DFT results

Within PBEsol+DMFT at 600 K with a fixed double counting, paramagnetic, Cu3Au-type MnPd$_{3}$ is found to have a paramagnet's gap by DMFT of 0.0 eV, a largest instantaneous local moment along one axis by DMFT of 4.21 μB and a paramagnet's largest lasting local moment along one axis by DMFT of 4.13 μB.
When FeGe2 (I4/mcm) is measured, the band gap is 0 eV (metallic, no gap). FeGe2 in Cmce (double counting: fixed, bands: pbesol, kelvin: 600) was studied in PBEsol+DMFT at 600 K with a fixed double counting, paramagnetic, where its paramagnet's gap by DMFT equals 0.0 eV, its mass enhancement by DMFT equals 1.80, its electronic heat capacity coefficient γ by DMFT, per formula unit equals 16.8 mJ/(mol K²), its paramagnet's largest lasting local moment along one axis by DMFT equals 0.80 μB and its largest instantaneous local moment along one axis by DMFT equals 1.88 μB.
Within PBEsol+DMFT at 600 K with a fixed double counting, paramagnetic, TiMoFeRu3GaGe in P4/nmm (double counting: fixed, bands: pbesol, kelvin: 600) is found to have a paramagnet's gap by DMFT of 0.0 eV, a mass enhancement by DMFT of 1.69, an electronic heat capacity coefficient γ by DMFT, per formula unit of 19.2 mJ/(mol K²), a paramagnet's largest lasting local moment along one axis by DMFT of 0.52 μB and a largest instantaneous local moment along one axis by DMFT of 1.76 μB.
CoTa$_{2}$O$_{7}$ in I$\bar{4}$m2 (double counting: following, bands: r2scan, kelvin: 600) was studied in r2SCAN+DMFT at 600 K, paramagnetic, where its paramagnet's gap by DMFT equals 0.0 eV, its lasting local moment by DMFT equals 0.83 μB and its instantaneous local moment by DMFT equals 1.53 μB.
Within PBEsol+DMFT at 600 K with a fixed double counting, paramagnetic, Ti$_{3}$Ga$_{2}$O in P4$_{1}$32 is found to have a paramagnet's gap by DMFT of 0.0 eV, a mass enhancement by DMFT of 1.20, an electronic heat capacity coefficient γ by DMFT, per formula unit of 5.1 mJ/(mol K²), an instantaneous local moment by DMFT of 1.587 μB and a lasting local moment by DMFT of 0.10 μB.
Pd$_{2}$CoGe in I4/mmm (double counting: fixed, bands: r2scan, kelvin: 600) was studied in r2SCAN+DMFT at 600 K with a fixed double counting, paramagnetic, where its paramagnet's gap by DMFT equals 0.0 eV, its paramagnet's largest lasting local moment along one axis by DMFT equals 1.26 μB and its largest instantaneous local moment along one axis by DMFT equals 1.71 μB.
Within r2SCAN+DMFT at 600 K with a fixed double counting, paramagnetic, Fe$_{3}$Co$_{4}$In in P4/mmm is found to have a paramagnet's gap by DMFT of 0.0 eV, a largest instantaneous local moment along one axis by DMFT of 2.76 μB and a paramagnet's largest lasting local moment along one axis by DMFT of 2.55 μB.
Within r2SCAN+DMFT at 600 K with a fixed double counting, paramagnetic, YCo$_{2}$Cu$_{3}$ in Pmma (double counting: fixed, bands: r2scan, kelvin: 600) is found to have a paramagnet's gap by DMFT of 0.0 eV, a paramagnet's largest lasting local moment along one axis by DMFT of 0.55 μB and a largest instantaneous local moment along one axis by DMFT of 1.45 μB.
Within PBEsol+DMFT at 600 K with a fixed double counting, paramagnetic, Cu$_{3}$Ru$_{4}$O$_{12}$ in Im$\bar{3}$ (double counting: fixed, bands: pbesol, kelvin: 600) is found to have a paramagnet's gap by DMFT of 0.0 eV, a mass enhancement by DMFT of 1.75, an electronic heat capacity coefficient γ by DMFT, per formula unit of 63.2 mJ/(mol K²), a paramagnet's largest lasting local moment along one axis by DMFT of 0.79 μB and a largest instantaneous local moment along one axis by DMFT of 1.77 μB.
Within PBEsol+DMFT at 600 K with a fixed double counting, paramagnetic, YCo$_{2}$B$_{6}$ in Immm is found to have a paramagnet's gap by DMFT of 0.0 eV, a mass enhancement by DMFT of 1.20, an electronic heat capacity coefficient γ by DMFT, per formula unit of 7.2 mJ/(mol K²), a largest instantaneous local moment along one axis by DMFT of 1.42 μB and a paramagnet's largest lasting local moment along one axis by DMFT of 0.11 μB.
BaNi8As4 in I4/m was studied in r2SCAN+DMFT at 600 K with a fixed double counting, paramagnetic, where its paramagnet's gap by DMFT equals 0.0 eV, its mass enhancement by DMFT equals 1.38, its electronic heat capacity coefficient γ by DMFT, per formula unit equals 26.4 mJ/(mol K²), its largest instantaneous local moment along one axis by DMFT equals 0.99 μB and its paramagnet's largest lasting local moment along one axis by DMFT equals 0.07 μB.
Hf4CrC5 in I4/m (double counting: fixed, bands: r2scan, kelvin: 600) was studied in r2SCAN+DMFT at 600 K with a fixed double counting, paramagnetic, where its paramagnet's gap by DMFT equals 0.0 eV and its largest instantaneous local moment along one axis by DMFT equals 2.39 μB.
Within PBEsol+DMFT at 600 K with a fixed double counting, paramagnetic, Fe$_{13}$Ga$_{3}$ in Amm2 is found to have a paramagnet's gap by DMFT of 0.0 eV, a largest instantaneous local moment along one axis by DMFT of 2.60 μB and a paramagnet's largest lasting local moment along one axis by DMFT of 2.30 μB.
Within r2SCAN+DMFT at 600 K with a fixed double counting, paramagnetic, KCaFeRu$_{3}$P$_{4}$ in Pmm2 (double counting: fixed, bands: r2scan, kelvin: 600) is found to have a paramagnet's gap by DMFT of 0.0 eV, a mass enhancement by DMFT of 1.20, an electronic heat capacity coefficient γ by DMFT, per formula unit of 9.2 mJ/(mol K²), a paramagnet's largest lasting local moment along one axis by DMFT of 0.25 μB and a largest instantaneous local moment along one axis by DMFT of 1.72 μB.
Experimentally, MnGa4 (Im-3m) has a band gap of 0 eV (a metal, no gap). Within r2SCAN+DMFT at 600 K with a fixed double counting, paramagnetic, MnGa4 in Im-3m (double counting: fixed, kelvin: 600) is found to have a paramagnet's gap by DMFT of 0.0 eV, a paramagnet's largest lasting local moment along one axis by DMFT of 0.62 μB and a largest instantaneous local moment along one axis by DMFT of 1.99 μB.
Mn$_{3}$Fe$_{3}$Si$_{2}$B in P$\bar{6}$2m (j: 0.64, double counting: fixed, bands: r2scan, kelvin: 600) was studied in r2SCAN+DMFT at 600 K with J = 0.64 eV and a fixed double counting, paramagnetic, where its paramagnet's gap by DMFT equals 0.0 eV, its paramagnet's largest lasting local moment along one axis by DMFT equals 1.78 μB and its largest instantaneous local moment along one axis by DMFT equals 2.46 μB.
Within r2SCAN+DMFT at 600 K with a fixed double counting, paramagnetic, Ti$_{5}$NbC$_{3}$ in C2/m (double counting: fixed, bands: r2scan, kelvin: 600) is found to have a paramagnet's gap by DMFT of 0.0 eV, a mass enhancement by DMFT of 1.14, an electronic heat capacity coefficient γ by DMFT, per formula unit of 15.5 mJ/(mol K²), a paramagnet's largest lasting local moment along one axis by DMFT of 0.09 μB and a largest instantaneous local moment along one axis by DMFT of 1.70 μB.
Within PBEsol+DMFT at 600 K with a fixed double counting, paramagnetic, L21 Mn$_{2}$TiAl (double counting: fixed, bands: pbesol, kelvin: 600) is found to have a paramagnet's gap by DMFT of 0.0 eV, a mass enhancement by DMFT of 3.19, an electronic heat capacity coefficient γ by DMFT, per formula unit of 53.7 mJ/(mol K²), a lasting local moment by DMFT of 1.62 μB and an instantaneous local moment by DMFT of 2.48 μB.